Simulation summary

According to r2SCAN, tetragonal Al$_2$GaP$_2$Sb (I$\bar{4}$m2) (-3.6% uniaxial deformation along [001]) has a strain energy per atom of 7.642 meV/atom and a uniaxial normal stress (compression negative) of -2.777 GPa.

At the r2SCAN level, the (100) surface of YbCu (Pnma) (ending in Cu over Yb) shows an electron work function of 3.7 eV.

At the r2SCAN level, rhombohedral Y$_3$ScO$_6$ (yttrium scandium oxide) (R$\bar{3}$) shows a formation enthalpy of -3.9 eV/atom.

At the r2SCAN level, tetragonal Pd$_4$Ag$_5$ intermetallic (I4/mmm) shows a shear modulus μ of 43.7 GPa, a Young's modulus of 118 GPa, a lateral contraction ratio ν of 0.35, a density ρ of 11 g/cm3, a modulus of hydrostatic compression of 136 GPa and an A$_U$ of 1.2.

At the PET-OMat-S (machine-learned potential) level, orthorhombic Lu$_2$ZnNi$_2$ intermetallic (Immm) (-4.5% uniaxial deformation along [100]) shows a V/N of 17 Å3/atom.

According to AM05, zvyagintsevite (PbPd$_3$) has a calculated band gap of 0.0 eV.

At the r2SCAN+rVV10 level, the single-layer WSSe (Se side down)/VTe$_2$ interface shows an unrelaxed work of adhesion of 0.287 J/m2, an interlayer distance of 3.652 Å, a WF of the contact of 4.829 eV and a vacuum level change (sheet-covered minus bare surface) of 0.667 eV.

According to r2SCAN, MgPt6Sb (Fm-3m) has an absorptive part of the interband relative permittivity at 3 eV of 18 and an absorptive part of the interband relative permittivity at 5 eV of 7.2.

At the PBEsol level, tetragonal RhIn$_2$ intermetallic (I4/mcm) shows a C33 of 155.6 GPa, a C44 of 48.42 GPa, a frequency of the highest optical mode at Γ in the computed cell of 229.7 cm^-1, an isotropic Poisson ratio (VRH) of 0.303, a longitudinal wave speed c$_L$ in a polycrystal of 3.984 km s⁻¹ and a transverse acoustic velocity v$_T$ in polycrystalline form of 2.118 km s⁻¹.

At the r2SCAN level, rhombohedral ZrTaC$_2$ (zirconium tantalum carbide) (R$\bar{3}$m) shows a formation enthalpy of -0.9 eV/atom.

At the r2SCAN on a learned potential's paths level, Cu diffusing interstitially in beta-brass (CuZn) (Pm$\bar{3}$m) (path: the easiest) shows a migration barrier of 0.13 eV.

At the r2SCAN+rVV10 level, monoclinic Cs$_2$Cd$_3$Br$_8$ (cesium cadmium bromide) (C2/m) shows a hull distance of 57 meV/atom, a cohesive energy (E$_{coh}$) of 2.68 eV/atom and a density ρ of 4.31 g/cm3.

At the PBEsol level, CdCo3Al2 (P4/mmm) (remark: without LO-TO splitting) shows a top zone-centre optical mode of 388 cm^-1.

According to r2SCAN with spin–orbit coupling, Tl2CeS2Br2 (I4/mmm) has an electronic band gap at the r2SCAN+SOC level of 0.82 eV.

According to r2SCAN+rVV10, monoclinic As$_3$Bi$_4$Te (Pm) has a single-crystal elastic constant C44 of 24.4 GPa, a single-crystal elastic constant C55 of 27.7 GPa, a single-crystal elastic constant C66 of 15.6 GPa, a single-crystal elastic constant C15 of -9.2 GPa, a single-crystal elastic constant C25 of 22.0 GPa and a single-crystal elastic constant C35 of -1.0 GPa.

At the r2SCAN level, tetragonal MnRhCuZn intermetallic (I$\bar{4}$m2) shows an absolute value of eQV_zz/h at the zinc nucleus of 2.69 MHz and a maximum zinc nuclear quadrupole resonance (NQR) frequency of 0.806 MHz.

According to r2SCAN+rVV10, amorphous indium zinc gallium aluminum oxide (Zn/(In+Zn+Ga+Al) = 0.28, Ga/(In+Zn+Ga+Al) = 0.26, Al/(In+Zn+Ga+Al) = 0.18) (remark: a learned potential made the glass; this method failed its lab check; its conductivities tend to be low) has an Allen–Feldman κ at 100 K of 0.434 W m⁻¹ K⁻¹, an Allen–Feldman κ at 150 K of 0.574 W m⁻¹ K⁻¹, an Allen–Feldman κ at 200 K of 0.669 W m⁻¹ K⁻¹, an Allen–Feldman κ at 250 K of 0.736 W m⁻¹ K⁻¹, an Allen–Feldman κ at 400 K of 0.841 W m⁻¹ K⁻¹ and an Allen–Feldman κ at 500 K of 0.873 W m⁻¹ K⁻¹.

According to r2SCAN, triclinic Cu$_3$Mo$_2$O$_9$ (copper molybdenum oxide) (P$\bar{1}$) has a vibrational free energy F$_{vib}$ at T = 50 K of 68 meV/atom, a vibrational free energy F$_{vib}$ at T = 100 K of 66 meV/atom, a vibrational free energy F$_{vib}$ at T = 200 K of 54 meV/atom, a vibrational free energy F$_{vib}$ at T = 298 K of 35 meV/atom, a vibrational free energy F$_{vib}$ at T = 600 K of -60 meV/atom and a vibrational free energy F$_{vib}$ at T = 1000 K of -240 meV/atom.

According to r2SCAN+rVV10, monoclinic C$_{19}$H$_{19}$NO (Cc) has an absolute value of eQV_zz/h at the nitrogen nucleus of 4.85 MHz and a maximum nitrogen nuclear quadrupole resonance (NQR) frequency of 4.03 MHz.

At the r2SCAN level, orthorhombic HgP$_2$ (mercury phosphide) (Pna2$_1$) shows a peak center of the strongest Raman line of 440 cm^-1, a percent of the area under the Raman spectrum due to the strongest band of 15, a Raman scattering efficiency of the most intense mode of 1600 ×10⁻⁹ per cm per sr, a Raman efficiency (total) of 11000 ×10⁻⁹ per cm per sr and a directionally averaged high-frequency permittivity of 11.65.

At the r2SCAN level, tetragonal SrMg$_4$ intermetallic (I4/m) shows an electronic density of states near the Fermi level (within about 0.2 eV) of 0.439 states/eV per atom.

According to r2SCAN, B2 RhTi(111) (Pm$\bar{3}$m) (Ti-terminated, with Rh beneath) has an electron work function of 2.9 eV.

At the r2SCAN level, Sc2Zn15Ga2 (R-3m) shows a 3d orbital population per Sc atom (occupied states) of 2.3, a mean energy of the filled scandium 3d states measured from the Fermi level of -1.85 eV, a 3d orbital population per Zn atom (occupied states) of 10, a mean energy of the filled zinc 3d states measured from the Fermi level of -8.09 eV, a 4s orbital population per Ga atom (occupied states) of 1.4 and a mean energy of the filled gallium 4s states measured from the Fermi level of -6.98 eV.

According to r2SCAN, monoclinic BaLa$_4$O$_{13}$Si$_3$ (P2$_1$/m) has an ε$_∞$ (r2SCAN) of 3.51.

At the r2SCAN level, Ti5BBi3 (P63/mcm) shows an absorptive part of the interband relative permittivity at 3 eV of 15 and an absorptive part of the interband relative permittivity at 5 eV of 13.

At the r2SCAN level, cubic Sr$_4$CuTi$_3$O$_{12}$ (strontium copper titanium oxide) (Im$\bar{3}$m) shows a L* of 43, a CIELAB a* of 14, a b* coordinate in CIELAB colour space of 3 and a chroma (C*$_{ab}$) of 15.

At the r2SCAN level, Mn3Ni (I4/mmm) shows a magnetization of 1.03 T and an electron spin polarisation at ε$_F$ of 3 %.

According to r2SCAN+U+rVV10 shifted to the HSE06 gap, monoclinic Br$_4$Cl$_2$Cs$_2$W (C2/m) has a static index of refraction (electronic only) of 2.00, a high-frequency relative permittivity of 4.02, a real part of the complex refractive index at 589 nm of 2.19, a birefringence in the long-wavelength limit of 0.028, a Δn at 589 nm of 0.161 and a direct-transition absorption onset at α = 1 × 10⁴ cm⁻¹ of 1.54 eV.

At the r2SCAN level, tetragonal SrRuRhAs$_2$ (strontium ruthenium rhodium arsenide) (I$\bar{4}$m2) shows a zz component of the Sr electric-field-gradient tensor in its principal axis system of -3.40 ×10²¹ V/m², a strontium electric field gradient (EFG) asymmetry parameter of 0.00, an absolute value of eQV_zz/h at the strontium nucleus of 25.0 MHz, a maximum strontium nuclear quadrupole resonance (NQR) frequency of 4.17 MHz, a zz component of the Ru electric-field-gradient tensor in its principal axis system of 0.51 ×10²¹ V/m² and a ruthenium electric field gradient (EFG) asymmetry parameter of 0.00.

At the the bands' velocities (r2SCAN, with PBEsol's spin-orbit correction) level, tetragonal Pt$_8$In$_2$As (platinum indium arsenide) (P4/mmm) shows a Drude plasma frequency from r2SCAN, SOC-corrected where applicable of 2.76 eV.

At the r2SCAN+U+rVV10 level, monoclinic VMoO$_5$ (vanadium molybdenum oxide) (Cm) shows a magnetic moment at the V site of 0.29 μ_B and a magnetic moment at the Mo site of 0.34 μ_B. In the lab, VMoO5 (P4/n) shows an ordered moment of 0.41 μB (for V, 2 K, neutron powder diffraction).

At the HSE06 level, Ni3O2(BO3) (Pbam) shows a maximum magnitude of the atomic-sphere moment μ(Ni) of 1.73 μ_B and a maximum magnitude of the atomic-sphere moment μ(O) of 0.14 μ_B.